crystal, symmetry, case, method, result, measured
cubic spinel ZnIn2O4, -, -, DFT-PBEsol, wavenumber of the lowest-lying optical phonon at the Brillouin zone centre (negative if imaginary) 76.05 cm⁻¹; direction-averaged lattice contribution to the thermal conductivity at 300 K 18.06 W m-1 K-1; directionally averaged lattice thermal conductivity at 300 K without isotope scattering 18.25 W m-1 K-1, -
GaCr2VO6, R3, -, r2SCAN+rVV10, mass density 5.49 g/cm³; formation energy with respect to competing phases 22 meV/atom; cohesive energy 5.69 eV/atom, -
CsBiHf2O6, Pmn21, -, DFT-r2SCAN, mass density 8.95 g/cm³; cohesive energy 6.09 eV/atom, -
VCoRhSi, F-43m, -, DFT-r2SCAN, magnetic moment per atom 0.75 μB/atom, -
NaAgSe, P4/nmm, -, DFT-r2SCAN, atomic volume 21.7 Å³/atom, -
PtO2, Pnnm, "temperature: 300, grain: 20, mass of: Pt, mass: 73.0", "Boltzmann equation in r2SCAN, with Pt's mass set to 73", "average lattice thermal conductivity at 300 K (BTE, r2SCAN) with the atomic mass of one element changed 106.45 W m-1 K-1; largest principal value of the r2SCAN BTE lattice thermal conductivity tensor at 300 K with the mass of one element artificially altered 233.77 W m-1 K-1; lowest directional κL at 300 K (r2SCAN, phonon BTE, mass of one element altered) 27.18 W m-1 K-1; ratio of κph along the most conductive direction to that along the least conductive at 300 K with one element assigned a different mass (Boltzmann transport, r²SCAN meta-GGA) 8.60; orientationally averaged lattice thermal conductivity κl at 300 K with monoisotopic elements and mass substitution on one species (Peierls–Boltzmann equation, r2SCAN) 107.99 W m-1 K-1; mean fractional linewidth ⟨Γ/ω⟩ at T = 300 K from the phonon BTE (r2SCAN, one element assigned a different mass) 0.2 %", -
LiPt2Al, I4/mmm, -, DFT-PBEsol, 300 K nanowire resistivity for a square cross section 8 nm on a side 9.7 μΩ cm, -
Rb3KO2, R3m, -, DFT-HSE06, atomic volume 24.9 Å³/atom, -
K2MoCl6, P4/mnc, -, r2SCAN+U+rVV10, largest atomic magnetic moment 1.44 μB; μ_0M_s 0.00 T; E(lowest non-FM order) − E(FM) -3 meV per magnetic atom, -
TlLaHf2S6, Pmn21, -, DFT-HSE06, "calculated smallest direct band-gap energy Eg,dir 1.76 eV", -
LiFeSe2, I-42d, -, DFT-r2SCAN, electron effective mass 2.19 m0, -
Ba2CdSb2, Ibam, -, r2SCAN+rVV10, mass density 5.57 g/cm³; formation energy with respect to competing phases 6 meV/atom; cohesive energy 3.34 eV/atom, -
Ag2FeO3, C2/m, -, PBE+U, atomic volume 13.6 Å³/atom, -
ordered Sc0.5In0.5N, R-3m, +1.2% (10-10) biaxial strain, MACE-MPA-0 (machine-learned potential), atomic volume 12.4 Å³/atom, -
TlInSi2Se6, Fdd2, -, r2SCAN+rVV10, calculated energy gap 2.17 eV, -
B2AlN3, I-4m2, -, DFT (LDA), electron effective mass 0.42 m0, -
RbK3Ni4O8, Cmm2, -, DFT-r2SCAN, mass density 4.13 g/cm³; formation energy with respect to competing phases 153 meV/atom; cohesive energy 3.98 eV/atom, -
SrCdOsO5, C2/c, -, DFT-r2SCAN, mass density 7.18 g/cm³; formation energy with respect to competing phases 80 meV/atom, -
La2AsSe, P4/mmm, -, r2SCAN+rVV10, magnetic moment per atom 0.00 μB/atom, -
BaSiS3, P-1, -, DFT-r2SCAN, mass density 3.18 g/cm³; formation energy with respect to competing phases 23 meV/atom; cohesive energy 4.66 eV/atom, -
LiZn2Ge, Fm-3m, -, DFT-r2SCAN, planar-surface αs 25 %; −ε′/ε″ (250 nm) 2.29; power reflection coefficient at 250 nm 78 %; visible light transmission (VLT) at 10 nm film thickness 9 %, -
AuScSSe, P3m1, "2D slab, 2 ML", PBE+D3(BJ), cleavage energy Ecl 0.44 J/m2, -
ordered CdS0.5Se0.5, P-4m2, -0.8% (001) biaxial strain, DFT-PBEsol, "stiffness matrix element C13 51.58 GPa; stiffness matrix element C33 72.56 GPa; stiffness matrix element C44 23.25 GPa; elastic strain energy 0.523 meV/atom; average in-plane normal stress (+ tensile, − compressive) -0.412 GPa; Poisson's ratio (Hill) 0.373", -
LuAgBi2, P4/nmm, -, isotropic Eliashberg theory in PBEsol, superconducting Tc within the isotropic approximation to Eliashberg theory 0.0 K, -
HgO, C2/c, -, rev-vdW-DF2, atomic volume 17.0 Å³/atom, HgO (Imm2): volume = 16.13 Å³/atom (diffraction)
HfSiO4, C2, -, DFT-PBE, atomic volume 20.3 Å³/atom, HfSiO4 (I41/amd): volume = 10.73 Å³/atom (diffraction)
BeSiN2, Pca21, -, DFT-HSE06, calculated energy gap 5.76 eV, -
FeCrO3(PO4), P21, element: Li, r2SCAN+U, calculated Eg after Li filling 1.30 eV, -
InAlS3(11-20), R3c, 12.7 Å thick, DFT-PBE, surface IP 6.38 eV, -
BN, Fmm2, +3% (010) biaxial strain, GW (G0W0 from PBEsol), calculated energy gap 4.69 eV, "unstrained BN (hexagonal, P63/mmc): band gap = 6.4 eV (approximate)"
LiTaPd2, C2/m, -, DFT-r2SCAN, compression modulus 77 GPa, -
CsYCrO4, Pbcm, -, PBE+U, magnetic moment per atom 0.00 μB/atom, -